DFT results

When NiSi2Y2Zn [Pmm2, #25] (under 7.5 GPa pressure) is calculated with r2SCAN meta-GGA, the mean atomic volume is 17.7 Å³/atom.
When Cs2MgH4 [Pnma] is calculated with r2SCAN meta-GGA, the mean atomic volume is 23.3 Å³/atom. In the lab, it shows a volume of 23.59 Å³/atom (diffraction).
We ran r2SCAN meta-GGA on GaIrSc2 [Fm-3m, #225] and found that its mean atomic volume is 17.6 Å³/atom.
We ran r²SCAN+rVV10 on Sr2SnS3 [C2/c] and found that its mean atomic volume is 26.6 Å³/atom.
When Mn2O6Pb [P-31m, #162] is calculated with HSE06 hybrid DFT, the mean atomic volume is 10.5 Å³/atom.
We ran HSE12s on CHf2N2Zr [P3m1, #156] and found that its mean atomic volume is 12.0 Å³/atom.
We ran EAM (force field) on Al4Co2CuNi [R-3m, #166] and found that its mean atomic volume is 13.3 Å³/atom.
When Au8Sb [I4/mmm, #139] is calculated with r2SCAN meta-GGA, the mean atomic volume is 18.4 Å³/atom.
We ran r2SCAN meta-GGA on Cu3S2Se [Imm2, #44] and found that its mean atomic volume is 18.1 Å³/atom.
We ran rev-vdW-DF2 on HfO8TiZr2 [Pm, #6] and found that its mean atomic volume is 20.1 Å³/atom.
We ran r2SCAN meta-GGA on HfMo2Si4Ti [Pmm2, #25] and found that its mean atomic volume is 15.4 Å³/atom.
When NiV2Ge2 [C2/m] is calculated with SevenNet-l3i5 (machine-learned potential), the mean atomic volume is 13.7 Å³/atom.
We ran GGA-PBEsol on PbS2Sn2Te [Cmc21, #36] and found that its mean atomic volume is 29.0 Å³/atom.
When Y4GaSnO [Cmcm] is calculated with r2SCAN meta-GGA, the mean atomic volume is 24.1 Å³/atom.
We ran r²SCAN+U on CoNa4O6Po [P2/c, #13] and found that its mean atomic volume is 12.1 Å³/atom.
We ran r²SCAN+rVV10 on BaCuGeSr [R3m, #160] and found that its mean atomic volume is 34.6 Å³/atom.
We ran HSE06 hybrid DFT on RuSb4 [C2221, #20] and found that its mean atomic volume is 25.0 Å³/atom.
When ordered Cd0.5Hg0.5S [P3m1, #156] is calculated with Stillinger-Weber (force field), the mean atomic volume is 25.0 Å³/atom.
We ran HSE06 hybrid DFT on Pb4SnS3Se2 [Imm2] and found that its mean atomic volume is 27.3 Å³/atom.
We ran r2SCAN meta-GGA on AuSTa5 [F-43m, #216] and found that its mean atomic volume is 17.6 Å³/atom.
We ran r²SCAN+U on pyrochlore Lu2Mn2O7 and found that its mean atomic volume is 10.7 Å³/atom.
We ran r2SCAN meta-GGA on CdHPd3 [Pm-3m, #221] and found that its mean atomic volume is 13.2 Å³/atom.
We ran r²SCAN+rVV10 on C8H12Cl2CuN6 [P21/c, #14] and found that its mean atomic volume is 10.6 Å³/atom.
We ran r²SCAN+rVV10 on CeCs3Se6Sr2 [C2/m, #12] and found that its mean atomic volume is 35.6 Å³/atom.
We ran MS2 on Te4W3 [P63/m, #176] and found that its mean atomic volume is 22.9 Å³/atom.
We ran GGA-PBEsol on ZrTa6Nb2 [P-3m1] and found that its mean atomic volume is 18.0 Å³/atom.
When Fr2I4Yb [I4/mmm, #139] is calculated with r²SCAN+rVV10, the mean atomic volume is 50.5 Å³/atom.
We ran GGA-PBEsol on ordered Mg0.5Zn0.5Zr2 [P4/mmm, #123] and found that its mean atomic volume is 21.0 Å³/atom.
We ran GAM on Ca2P [Pnnm, #58] and found that its mean atomic volume is 32.2 Å³/atom.
When Ba4Ga2LuO10Y [P-1, #2] is calculated with r2SCAN meta-GGA, the mean atomic volume is 16.3 Å³/atom.
We ran HSE12+SOC on ZnHgPb2O6 [R3] and found that its mean atomic volume is 12.9 Å³/atom.
When Pt2Si [I4/mmm] is calculated with r2SCAN meta-GGA, the mean atomic volume is 15.4 Å³/atom. Experimentally, it has a volume of 15.49 Å³/atom (diffraction).